Formula  Space group  System  experimental value  Functional  Theoretical minimum direct energy gap [eV]
GeSe (germanium monoselenide)  R-3m  two-dimensional structure, N = 4 layers  GeSe (Pnma): smallest direct gap 1.52 eV (nanostructure, 4 layers, diffuse reflectance)  TPSS  0.546
wurtzite beryllia  -  -  band gap 10.6 eV (wurtzite)  HSE06@PBE  9.507
chalcopyrite magnesium silicon phosphide  I-42d  -  band gap 2.34 eV (chalcopyrite, UV-vis-NIR transmittance)  AM05  1.239
MgCd2ZnO4  C2/m  (010) surface, 6.3 Å film  -  HSE06  1.444